With G₀W₀@r2SCAN, we obtain for α-GaLiO2 in R-3m a min. Eg^dir (G0W0, r2SCAN start) of 7.09 eV and a r2SCAN-based G0W0 direct–fundamental gap difference of 0.22 eV. As measured, GaLiO2 (Pna21) has a band gap of 5.6 eV (powder, optical band gap). Calculations on monoclinic Ti2Sc2O7 in C2/m with G₀W₀@r2SCAN yield a min. Eg^dir (G0W0, r2SCAN start) of 6.18 eV and a r2SCAN-based G0W0 direct–fundamental gap difference of 0.14 eV. Calculations on rhombohedral BiSrBaSbO6 in R3 with G₀W₀@r2SCAN yield a min. Eg^dir (G0W0, r2SCAN start) of 4.47 eV and a r2SCAN-based G0W0 direct–fundamental gap difference of 0.87 eV. With G₀W₀@r2SCAN, we obtain for triclinic KSiNH4F14 in P1 a min. Eg^dir (G0W0, r2SCAN start) of 10.86 eV and a r2SCAN-based G0W0 direct–fundamental gap difference of 0.03 eV.